First-principles data

Ca1 Cd2 P2 [P-3m1], S substituting for P, 16.7% S
functional: vdW-DF-cx
computed maximum bandgap in the neighbourhood of the Fermi energy: 0.779 eV
computed occupied-unoccupied gap: 0.000 eV
measured: undoped Ca1 Cd2 P2 (P-3m1): band gap 1.58 eV (powder, photoluminescence)